Crystal & Space group & Case & Theory & Remark & Result & experiment \\
\hline
SZO & Pm-3m, #221 & on the lattice of SrRuO3 & GGA-PBE & - & calculated band gap Eg 3.61 eV & - \\
MgZnO2 & R-3m, #166 & - & rSCAN & - & CBM effective mass 0.30 m0 & - \\
CaPd2Au & P4/mmm, #123 & - & r²SCAN & - & lowest principal value of ρe-ph at 300 K from the r2SCAN functional 5.08 μΩ·cm; resistivity anisotropy ρ_max/ρ_min (r2SCAN) 1.37; r2SCAN electron-phonon resistivity at 77 K in the Ziman approximation 1.17 μΩ·cm; temperature coefficient of resistivity (TCR) due to electron-phonon scattering at 300 K, calculated with r2SCAN 0.35 % per K; Drude relaxation time at 300 K 28.8 fs; r2SCAN plasma frequency 5.24 eV & - \\
K5CdAs2 & P-3m1 & - & r2SCAN+rVV10 & - & flat-surface solar absorptance 79 %; plasmonic figure of merit −ε′/ε″ at 1550 nm 0.00; reflectance R at λ = 1550 nm 28 %; light transmittance τv of a layer of thickness 10 nm under daylight illumination 60 %; absolute reflectance anisotropy between polarizations at 1550 nm 3 points; ωp,mid/ωp,max (principal values) 1 & - \\
rock-salt TiN & Fm-3m & -1.2% uniaxial strain along [110] & SevenNet-0 (machine-learned potential) & without LO-TO splitting & maximum zone-center phonon frequency (no LO-TO splitting) 509 1/cm & - \\
Li2MnBi2 & Ibam, #72 & - & r²SCAN & - & largest atom-resolved magnetic moment 3.93 μB; magnetic polarization J 0.00 T; modulus of the electron spin polarization P(EF) 0.0 %; energy advantage of parallel spin alignment over the best alternative arrangement -8 meV per magnetic atom & - \\
CsCl-type ScAg & - & - & GGA-PBEsol & - & lattice parameter a 3.383 Å; density 6.552 g/cc; avg. NN distance rNN 2.930 Å; average bond length from Ag to its 8 closest atoms 2.930 Å & a = 3.412 Å (experimental lattice constant quoted from earlier work) \\
KCu2NbS4 & Ama2 & - & r²SCAN & - & density 3.41 g/cc; energy above the lowest-energy combination of other phases -8 meV atom⁻¹; atomisation energy per atom 4.36 eV atom⁻¹ & - \\
CsNiI3 & P63/mmc, #194 & - & r2SCAN+rVV10 & - & largest atom-resolved magnetic moment 1.42 μB; magnetic polarization J 0.00 T; energy advantage of parallel spin alignment over the best alternative arrangement -18 meV per magnetic atom & - \\
KTlC4 & Cmmm, #65 & - & r2SCAN+rVV10 & - & atomic volume 18.3 Å3/atom & - \\
zircon-type lutetium orthophosphate & I41/amd, #141 & at 12 GPa & PET-OMAD-S (machine-learned potential) & - & Voigt–Reuss–Hill shear modulus 92.87 GPa; polycrystalline Young's modulus (Hill) 245.1 GPa; stiffness matrix element C11 410.7 GPa; stiffness matrix element C12 141.5 GPa; stiffness matrix element C13 130.9 GPa; stiffness matrix element C33 408.4 GPa & LuPO4 (I41/amd) at ambient pressure: shear modulus 73.3 GPa (Hill average of elastic constants measured by Brillouin scattering), Young's modulus 192.1 GPa (Hill average of elastic constants measured by Brillouin scattering), C11 320 GPa (Brillouin scattering), C12 36 GPa (Brillouin scattering), C13 115 GPa (Brillouin scattering), C33 382 GPa (Brillouin scattering) \\
Zr2Al3 & Fdd2 & - & GGA-PBEsol & - & product λ⟨ω²⟩ of EPC constant and mean square phonon frequency 177 meV²; ωln 18.8 meV & - \\